DFT results

1. GdTiTaO6 [P212121]: DFT (r2SCAN) weighted surface energy γ̄ (Wulff shape) 1.19 J m-2, fraction of the Wulff shape covered by the predominant {hkl} family 43 %, Wulff shape flatness 1.07, equilibrium crystal shape (ECS) elongation 1.05, ECS sphericity 0.90, energy of formation for a particle 5 nanometres in size -3.340 eV per atom
2. MgRuP [No. 62]: DFT (r2SCAN) unsigned quadrupole coupling constant (QCC) of Ru 30.4 MHz, maximum ruthenium nuclear quadrupole resonance (NQR) frequency 8.55 MHz, electric field gradient (EFG) V_zz at phosphorus nuclei 4.09 ×10²¹ V/m², η of the EFG at P 0.57
3. Na3Np2MoN6 [C2/m]: DFT (r2SCAN) energy above the convex hull 50 meV per atom, E_coh 4.77 eV per atom, density 7.47 g/cc, DFT+SOC formation energy -0.944 eV per atom
4. CeNi2Sb2 [No. 129]: DFT (r2SCAN) Fermi-level DOS including spin-orbit effects 0.51 per eV per atom
5. ScZrAl (100) [No. 107], thickness t = 11.0 Å: DFT (r2SCAN) DOS within ~0.2 eV of E_F 0.954 states/eV per atom
6. Ti2AlC MAX phase [No. 194]: HSEsol E_form -0.85 eV per atom
7. Ba2Cu2CoO2S2 [No. 139]: HSE12 maximum spin magnetic moment on a single atom 2.668 Bohr magnetons [experimental value: ordered moment = 4.5 μB (for Co, 5 K, powder neutron diffraction)]
8. In3AsTe3 [No. 8], conduction electrons: r2SCAN + spin-orbit coupling (remark: The undoped crystal's own electrons and holes change the coefficient by 10 μV/K or more up to 10¹⁸ per cm³ at 300 K, up to 10¹⁹ at 600 K and up to 10¹⁹ at 900 K, and the second set's often at heavier doping and lower temperature too. Those values hang on the gap, and on giving electrons and holes the same relaxation time. r2SCAN usually makes a gap too narrow. HSE06 gives these bands a gap of 0.37 eV) Seebeck coefficient α for a doping density of 1e+18/cm³ at 300 K -145 μV/K, Seebeck coefficient α for a doping density of 1e+19/cm³ at 300 K -61 μV/K
9. AuGa2 [Fm-3m], Au 4f7/2 core level: hybrid DFT (HSE06) binding energy E_B (E_F = 0) 84.40 eV
10. FeCo2PtN [P4/mmm]: DFT (r2SCAN) volume magnetization μ_0M 1.39 T, spin polarisation P(E_F) -72 %
11. TaVGe [P-62m]: hybrid DFT (HSE06) magnetic moment 0.45 μB per atom
12. UFeSi [Pnma]: DFT (r2SCAN) ratio of the two largest principal plasma energies (smaller/larger) 0.98, planar-surface α_s 42 %, visible light transmission (VLT) at 10 nm film thickness 20.5 %, plasmonic quality factor −ε_1/ε_2 at 555 nm 0.00, optical reflectance for 555 nm light 53 %, difference in reflectivity between polarization directions at a wavelength of 555 nm 6 points